Computed values

With BKS (force field), we obtain for tetragonal silicon(IV) oxide (I41/amd) a volume of 8 Å³/atom. Experiment gives SiO2 (P3121) a volume of 12.56 Å³/atom (diffraction).